First-principles data

Q: What does DFT-r2SCAN give for the titanium bismuth telluride Ti$_{3}$BiTe (space group P2$_{1}$/m)?
A: The E_above_hull is 35 meV/atom, the E$_{coh}$ per atom is 4.18 eV/atom, the density of states at the Fermi level is 0.58 per eV per atom, the γ$_{band}$ is 6.80 mJ/(mol K²), the calculated density is 7.34 g/cm³ and the formation energy with SOC is -0.437 eV/atom.

Task: estimate the r2SCAN+rVV10 result for SrPdBi3 (space group Pmn21).
Answer: E_above_hull 75 meV/atom, E$_{coh}$ per atom 3.29 eV/atom, density of states at the Fermi level 0.46 per eV per atom, γ$_{band}$ 5.40 mJ/(mol K²), calculated density 9.21 g/cm³ and formation energy with SOC -0.465 eV/atom

Task: estimate the DFT-r2SCAN result for YbGa$_{4}$ intermetallic (space group I4/mmm).
Answer: E_above_hull 0.0 meV/atom, E$_{coh}$ per atom 3.10 eV/atom, density of states at the Fermi level 0.26 per eV per atom, γ$_{band}$ 3.10 mJ/(mol K²), calculated density 7.75 g/cm³ and formation energy with SOC -0.416 eV/atom

Q: What does DFT-r2SCAN give for Ti$_{2}$Pd$_{5}$Pt intermetallic (space group Pbam)?
A: The E_above_hull is 11 meV/atom, the E$_{coh}$ per atom is 5.15 eV/atom, the density of states at the Fermi level is 0.29 per eV per atom, the γ$_{band}$ is 5.36 mJ/(mol K²), the calculated density is 11.54 g/cm³ and the formation energy with SOC is -0.702 eV/atom.

Q: What does DFT-r2SCAN give for the magnesium rhodium germanide Mg$_{3}$Rh$_{3}$Ge (space group R$\bar{3}$m)?
A: The E_above_hull is 22 meV/atom, the E$_{coh}$ per atom is 4.19 eV/atom, the density of states at the Fermi level is 0.16 per eV per atom, the γ$_{band}$ is 2.66 mJ/(mol K²) and the calculated density is 6.75 g/cm³.

Task: estimate the DFT-r2SCAN result for UAu2Si2 (space group P4/nmm).
Answer: E_above_hull 40 meV/atom, E$_{coh}$ per atom 4.68 eV/atom, density of states at the Fermi level 0.44 per eV per atom, γ$_{band}$ 5.25 mJ/(mol K²), calculated density 12.01 g/cm³ and formation energy with SOC -0.364 eV/atom
Experiment gives UAu2Si2 (I4/mmm) a Sommerfeld coefficient of 180 mJ/(mol K²) (roughly, in the magnetically ordered state, from the heat capacity, on a single crystal).

Task: estimate the DFT-r2SCAN result for Sc3Ag2Al7 (space group R-3m).
Answer: E_above_hull 25 meV/atom, E$_{coh}$ per atom 3.98 eV/atom, density of states at the Fermi level 0.39 per eV per atom, γ$_{band}$ 11.0 mJ/(mol K²) and calculated density 4.19 g/cm³

Task: estimate the DFT-r2SCAN result for HfAu$_{3}$ intermetallic (space group I4/mmm).
Answer: E_above_hull 57 meV/atom, E$_{coh}$ per atom 4.61 eV/atom, density of states at the Fermi level 0.43 per eV per atom, γ$_{band}$ 4.08 mJ/(mol K²), calculated density 17.71 g/cm³ and formation energy with SOC -0.473 eV/atom

Q: What does DFT-r2SCAN give for ZrTaGa intermetallic (space group Fmmm)?
A: The E_above_hull is 51 meV/atom, the E$_{coh}$ per atom is 5.93 eV/atom, the density of states at the Fermi level is 0.42 per eV per atom, the γ$_{band}$ is 2.97 mJ/(mol K²), the calculated density is 10.36 g/cm³ and the formation energy with SOC is -0.435 eV/atom.

Q: What does DFT-r2SCAN give for MgCr4S8 (space group R3m)?
A: The E_above_hull is 94 meV/atom, the E$_{coh}$ per atom is 4.00 eV/atom, the density of states at the Fermi level is 0.23 per eV per atom, the γ$_{band}$ is 7.2 mJ/(mol K²) and the calculated density is 3.41 g/cm³.

Q: What does DFT-r2SCAN give for monoclinic LaHfTaN3 (space group P21/m, monoclinic)?
A: The E_above_hull is 63 meV/atom, the E$_{coh}$ per atom is 7.04 eV/atom, the density of states at the Fermi level is 0.28 per eV per atom, the γ$_{band}$ is 3.96 mJ/(mol K²), the calculated density is 11.34 g/cm³ and the formation energy with SOC is -1.597 eV/atom.

Task: estimate the r2SCAN+U result for the bismuth iron protactinium oxide BiFe$_{2}$PaO$_{8}$ (space group I$\bar{4}$m2).
Answer: E_above_hull 158 meV/atom, density of states at the Fermi level 0.07 per eV per atom, γ$_{band}$ 1.9 mJ/(mol K²), calculated density 7.12 g/cm³ and formation energy with SOC -1.991 eV/atom

Q: What does DFT-r2SCAN give for Cu$_{3}$(PF$_{6}$)F$_{6}$ (space group Im$\bar{3}$m)?
A: The E_above_hull is 56 meV/atom, the E$_{coh}$ per atom is 3.70 eV/atom, the density of states at the Fermi level is 0.52 per eV per atom, the γ$_{band}$ is 19.7 mJ/(mol K²) and the calculated density is 3.52 g/cm³.

Task: estimate the DFT-r2SCAN result for InSn$_{2}$ intermetallic (space group C2/m).
Answer: E_above_hull 158 meV/atom, E$_{coh}$ per atom 2.82 eV/atom, density of states at the Fermi level 0.50 per eV per atom, γ$_{band}$ 3.54 mJ/(mol K²), calculated density 7.24 g/cm³ and formation energy with SOC 0.162 eV/atom

Task: estimate the DFT-r2SCAN result for HfTi2Rh (space group P4/mmm).
Answer: E_above_hull 85 meV/atom, E$_{coh}$ per atom 5.71 eV/atom, density of states at the Fermi level 1.11 per eV per atom, γ$_{band}$ 10.44 mJ/(mol K²), calculated density 9.22 g/cm³ and formation energy with SOC -0.425 eV/atom

Q: What does DFT-r2SCAN give for the scandium palladium germanide Sc$_{3}$Pd$_{2}$Ge$_{4}$ (space group C2/m)?
A: The E_above_hull is 53 meV/atom, the E$_{coh}$ per atom is 4.79 eV/atom, the density of states at the Fermi level is 0.33 per eV per atom, the γ$_{band}$ is 6.93 mJ/(mol K²) and the calculated density is 6.58 g/cm³.